DFT results

CuAl2-type Fe2B by GGA-PBE -> spin magnetic moment of Fe 1.87 μ_B [measured: ordered moment = 1.9 μB (tetragonal CuAl2-type, for Fe)]
orthorhombic DyFeO3 by r2SCAN0 (remark: 4f moments left out) -> spin magnetic moment of Fe 4.06 μ_B
Fe2MnGa (Fm-3m, no. 225) by r²SCAN -> spin magnetic moment of Fe 2.62 μ_B, spin magnetic moment of Mn 3.50 μ_B
Bi3FeMo2O12 (C2/c) by r2SCAN+D3 (remark: D3 may have made this false) -> spin magnetic moment of Fe 3.74 μ_B
PbFeO(BO3) (Pnma, no. 62) by r2SCAN+D3 -> spin magnetic moment of Fe 3.82 μ_B
LiFePO4 (Pnma, no. 62) by GGA-PBE -> spin magnetic moment of Fe 3.30 μ_B [measured: ordered moment = 4.09 μB (for Fe)]